Calculated properties

compound & symmetry & case & functional & result & experiment \\
\hline
Bi2S3 & R-3m, no. 166 & - & r2SCAN+rVV10 & volume 26 Å³ per atom & Bi2S3 (Pnma): volume = 24.91 Å³/atom (diffraction) \\
Cs3(B12H12)I & R-3m & - & DFT (r2SCAN) & rms displacement along one axis at 0 K (Cs) 0.058 Å; rms displacement along one axis at 0 K (B) 0.069 Å; rms displacement along one axis at 0 K (H) 0.141 Å; rms displacement along one axis at 0 K (I) 0.049 Å & - \\
Ni2V3W(PO4)6 & P1, no. 1 & - & r2SCAN+U & energy above hull 36 meV/atom; density 3.90 g/cm³ & - \\
Pd8Pt2Zn & C2/m, no. 12 & - & DFT (r2SCAN) & elastic constant (C44) 83.5 GPa; elastic constant (C55) 33.7 GPa; elastic constant (C66) 80.0 GPa; elastic constant (C15) -15.6 GPa; elastic constant (C25) -6.0 GPa; elastic constant (C35) 12.3 GPa & - \\
Na4CdU3N8 & R-3m & - & hybrid DFT (HSE06) & calculated band gap 2.3 eV & - \\
Na3Fe(PO4)2 & C2/c & at 300 K & r2SCAN+U & frequency below which heat is carried (50%) 69 cm-1; frequency below which heat is carried (90%) 279 cm-1 & - \\
CaPdPtIn & F-43m, no. 216 & - & DFT (r2SCAN) & unscreened plasma energy of free electrons 6.30 eV; lowest plasmon 11.74 eV; plasmonic quality −ε1/ε2 at 633 nm 1.3; sunlight absorbed by an opaque piece 28 %; daylight through a 10 nm film 47 %; mean interband ε2 from 800 to 2500 nm 34 & - \\
MnNpSn2S5 & Cmc2_1, no. 36 & - & r2SCAN+rVV10 & energy above hull 82 meV/atom; cohesive energy 4.44 eV/atom; density 5.19 g/cm³; formation energy with spin-orbit coupling -1.019 eV/atom & - \\
P63mc GaN(11-20) on Pca21 ZrO2(210) & - & - & r2SCAN+rVV10 & work of separation 1.57 J/m²; shortest distance across 1.90 Å; interface dipole 0.791 eV & - \\
CaZn2Cl6 & C2/m, no. 12 & - & r2SCAN+rVV10 & calculated band gap 4.6 eV & - \\
PbLaInTe3 & Imm2, no. 44 & - & r2SCAN+rVV10 & shear modulus 19 GPa; Young's modulus 49 GPa & - \\
CaHfO3 & Cmcm, no. 63 & - & HSE06+BSE & binding energy of the lowest direct exciton 0.549 eV; refractive index at 589 nm with excitons 2.045 & - \\
P-31c Ti3O(10-10) on P4/mbm Nb3Si2(110) & - & - & r2SCAN+rVV10 & work of separation 4.05 J/m²; shortest distance across 2.15 Å; contact potential -1.26 eV & - \\
NH4CsF2 & Pnma & - & DFT (r2SCAN) & mean electron effective mass 0.52 electron masses & - \\
Sr2Ca3Pt2 & C2/m & - & DFT (r2SCAN) & states at Fermi level with spin-orbit coupling 0.39 per eV per atom & - \\
CrBO4 & I-4 & - & DFT (PBEsol) & volume 13 Å³ per atom & - \\
CuNiFeTe3 & P2_1/m, no. 11 & - & r2SCAN+rVV10 & states at Fermi level with spin-orbit coupling 0.49 per eV per atom & - \\
C12H28N2O4Pd & P-1, no. 2 & - & r2SCAN+rVV10 & field gradient Vzz (N) -4.39 ×10²¹ V/m²; field gradient's asymmetry (N) 0.64; quadrupole coupling size (N) 2.17 MHz; highest NQR line (N) 1.98 MHz & - \\
NbPd6Ag & P4/mmm, no. 123 & - & DFT (r2SCAN) & mean Bader basin volume (Nb) 12.4 Å³; mean Bader basin volume (Pd) 15.9 Å³; mean Bader basin volume (Ag) 15.5 Å³ & - \\
PbPuBr6 & C2/m, no. 12 & - & r2SCAN+rVV10 & electrons per atom (filled shells, Br 4p) 5.2; band centre from the valence band top (filled shells, Br 4p) -1.80 eV & - \\
Cs4HgSb2 & R-3m & - & r2SCAN+rVV10 & hole mass (in the ab plane) 1.5 m_e; hole mass (along c) 1.4 m_e & - \\
CaCo2O4 & Cmcm, no. 63 & - & r2SCAN+U & mean electron effective mass 18.00 electron masses & - \\
ordered Mo1.5W1.5Si & R-3, no. 148 & superlattice with 2/2 periodicity & DFT (PBEsol) & elastic Debye temperature 457.3 K & - \\
Ac2TiN3H & Immm, no. 71 & - & r2SCAN shifted to the HSE06 gap & refractive index at long wavelengths 3.09; electronic permittivity 9.56; refractive index at 589 nm 3.61; birefringence at long wavelengths 0.515; birefringence at 589 nm 0.932; onset of direct absorption at 1 per μm 0.87 eV & - \\
HfCuSi (112) surface & Pnma, no. 62 & - & DFT (r2SCAN) & surface energy 2.0 J/m² & - \\
cubic ZnS(110) deposited on NaInS2(10-14) & - & - & r2SCAN+rVV10 & work of separation 0.585 J/m²; shortest distance across 2.45 Å; interface dipole 1.43 eV & - \\
Na4BaBi2 & R-3m & - & r2SCAN+rVV10 shifted to the HSE06 gap & calculated onset above band gap 0.11 eV; onset of direct absorption at 10 per μm 1.79 eV; direct absorption at 589 nm 43 per μm; efficiency of an ideal solar cell 0.5 μm thick by direct absorption 18.9 % & - \\
ordered SnTe0.5Se0.5 & R-3m, no. 166 & - & r2SCAN+rVV10 & states at the Fermi level per eV per atom of its element (Sn 5s) 0.001; states at the Fermi level per eV per atom of its element (Sn 5p) 0.007; states at the Fermi level per eV per atom of its element (Te 5s) 0.002; states at the Fermi level per eV per atom of its element (Te 5p) 0.002; states at the Fermi level per eV per atom of its element (Se 4p) 0.002 & - \\
Rb3Ce2YS6 & C2/m & - & hybrid DFT (HSE06) & calculated least direct gap 2.97 eV & - \\
Nb5TcNi2B6 & Cm, no. 8 & - & DFT (r2SCAN) & density 8.07 g/cm³; energy above competing phases 21 meV/atom; cohesive energy 6.76 eV/atom; states at Fermi level 0.47 per eV per atom & - \\
Li2O2 & P-62m & Cl on O's site, site 2e at 0 0 0.31 & r2SCAN with HSE06 band edges & transition level above valence band (+1/0) 1.02 eV; transition level below conduction band (+1/0) 3.20 eV; transition level above valence band (0/-1) 1.54 eV; transition level below conduction band (0/-1) 2.69 eV & - \\
mullite-type PbAlO(BO3) & - & - & r2SCAN, Reuss's bound, as under hydrostatic pressure & bulk modulus 78 GPa & - \\